Computed values

Within r2SCAN meta-GGA, WMo2O6 (P42/mnm, no. 136) (remark: without scattering by electrons or spins) is found to have a lattice thermal conductivity along a at 300 K by the Boltzmann equation in r2SCAN of 6.63 W/(m K), a lattice thermal conductivity along b at 300 K by the Boltzmann equation in r2SCAN of 6.63 W/(m K), a lattice thermal conductivity along c at 300 K by the Boltzmann equation in r2SCAN of 4.19 W/(m K), a mean lattice thermal conductivity with one isotope of each element at 300 K by the Boltzmann equation in r2SCAN of 5.86 W/(m K) and a lattice thermal conductivity in its best direction at 300 K by the Boltzmann equation in r2SCAN of 6.63 W/(m K).
BaHgSe2 (Pmc21, no. 26) was studied in HSE06 hybrid DFT, where its calculated least direct gap equals 1.62 eV, its calculated band gap with spin-orbit coupling equals 1.47 eV and its calculated least direct gap with spin-orbit coupling equals 1.53 eV. Experimentally, it has a band gap of 1.56 eV (optical diffuse reflectance spectroscopy).
VMnPd2 (P4/mmm, no. 123) was studied in r2SCAN meta-GGA, where its mean interband ε2 from 800 to 2500 nm equals 25.
Within r2SCAN + SOC, CaGeI4 (C2/m, no. 12) is found to have a valence spin splitting of 0.00 meV, a valence spin splitting coefficient α of 0.00 eV Å, a conduction spin splitting of 0.00 meV and a conduction spin splitting coefficient α of 0.00 eV Å.
Within r2SCAN meta-GGA, Au5Sn6 (C2/m) is found to have a resistivity times mean free path along worst axis of 19.4 ×10⁻¹⁶ Ω m².
A random substitutional alloy of V3Ge0.75Al0.25 (Pm-3n, no. 223) was studied in r2SCAN meta-GGA, where its formation energy equals -0.33 eV per atom.
the Re (0001)/ZnF2 (110) interface was studied in r2SCAN+rVV10, where its spacing equals 2.12 Å.
Li2MnRhO6 (C2, no. 5) was studied in r2SCAN shifted to the HSE06 gap, where its refractive index at 589 nm (along b) equals 2.49, its refractive index at 589 nm (perpendicular to the bc plane) equals 3.56 and its refractive index at 589 nm (along c) equals 3.43.
CdMg3Te4 (Pmm2, no. 25) was studied in mBJ, where its calculated smallest direct gap equals 2.826 eV. In the lab, CdMg3Te4 (alloy, F-43m) shows a band gap of 2.8 eV (film).
Within r2SCAN meta-GGA, Ta2CrMn (Fm-3m, no. 225) is found to have a states at Fermi level with spin-orbit coupling of 0.58 per eV per atom and a cohesive energy with spin-orbit coupling of 5.47 eV/atom.
K3Na3VCl8 (R-3m, no. 166) was studied in r2SCAN+U+rVV10, where its electron mass (in the ab plane) equals 1.7 m_e and its electron mass (along c) equals 1.8 m_e.
Al4AuCu (I422) was studied in EAM (force field), where its elastic constant C11 equals 78.68 GPa, its elastic constant C12 equals 89.19 GPa, its elastic constant C13 equals 65.80 GPa, its elastic constant C33 equals 98.17 GPa and its elastic constant C44 equals -17.75 GPa.
Tl2Ag2ZrSe4 (C2/m, no. 12) was studied in r2SCAN+rVV10, where its energy above hull equals 18 meV/atom, its cohesive energy equals 3.82 eV/atom, its density equals 7.66 g/cm³ and its formation energy with spin-orbit coupling equals -0.695 eV/atom.
Within r2SCAN meta-GGA, ScSbO4 (Cmmm, no. 65) is found to have a density of 5.38 g/cm³, an energy above competing phases of -83 meV/atom and a cohesive energy of 5.54 eV/atom.
Within r2SCAN meta-GGA, Cs4Cu4Te3Se (Cm, no. 8) is found to have a lowest optical phonon at the zone centre (negative if imaginary) of 14.39 cm⁻¹, a mean electronic relative permittivity of 4.239 and a long-wavelength refractive index (mean over directions) of 2.059.
NaBaCdBi (F-43m, no. 216) was studied in MACE-MPA-0 (machine-learned potential), where its lowest optical phonon at the zone centre (negative if imaginary) equals 50.78 cm⁻¹.
Within r2SCAN+rVV10 with HSE06 band edges, interstitial H in GeS (P21/m) (remark: The perfect crystal gains by a distortion that a defect or a carrier set off in another calculation, so it is probably unstable at 0 K, and these numbers are for the undistorted form) is found to have a transition level above valence band (+1/0) of 0.37 eV and a transition level below conduction band (+1/0) of 0.10 eV.
A neutral O-site vacancy in MgNiGe2O6 (C2/c, no. 15) was studied in r2SCAN+U, where its change of the net moment by a vacancy equals 0.00 μB.
ZnS (P3m1) (+2.4% biaxial strain in the (0001) plane) was studied in r2SCAN meta-GGA, where its lowest optical phonon at the zone centre (negative if imaginary) equals 34.41 cm⁻¹, its mean electronic relative permittivity equals 5.412, its long-wavelength refractive index (mean over directions) equals 2.326 and its birefringence (extraordinary less ordinary index) equals -0.024. Experimentally, unstrained ZnS (phase not stated) has an electronic permittivity of 5.13 (square of refractive index) and a refractive index of 2.36 (optical region). Experimentally, unstrained ZnS (wurtzite, P63mc) has a size of the birefringence of 0.004 (single crystal, at 1400 nm).
Within r2SCAN+rVV10 with HSE06 band edges, substitutional N on the Se site in lead diselenide (PbSe2) (Pa-3, no. 205) is found to have a transition level above valence band (0/-1) of 0.01 eV, a transition level below conduction band (0/-1) of 0.91 eV, a transition level above valence band (-1/-2) of 0.03 eV, a transition level below conduction band (-1/-2) of 0.89 eV, a transition level above valence band (-2/-3) of 0.06 eV and a transition level below conduction band (-2/-3) of 0.86 eV.
Within r2SCAN meta-GGA, K3VO(CO3)(O2)2 (Cm, no. 8) is found to have an energy above hull of 56 meV/atom, a cohesive energy of 4.70 eV/atom and a density of 2.66 g/cm³.
Within r2SCAN meta-GGA, a neutral F vacancy in rutile ZnF2 (P42/mnm) (F-rich) is found to have a unrelaxed formation energy of 5.81 eV and a change of net moment of 1 μB.
Within r2SCAN+rVV10, ScSbTe3 (Pnma, no. 62) is found to have an energy of the cheapest swap of two unlike atoms of 0.79 eV.
Within HSE06 hybrid DFT, a complex of substitutional P on the Si site and substitutional vanadium on the Si site in 4H-silicon carbide is found to have a binding energy (positive if they attract) (P_Si(+1) + V_Si(+1) → P_Si–V_Si(+2)) of -0.45 eV, a binding energy (positive if they attract) (P_Si(+1) + V_Si(0) → P_Si–V_Si(+1)) of 0.08 eV and a binding energy (positive if they attract) (P_Si(+1) + V_Si(-1) → P_Si–V_Si(0)) of 0.54 eV.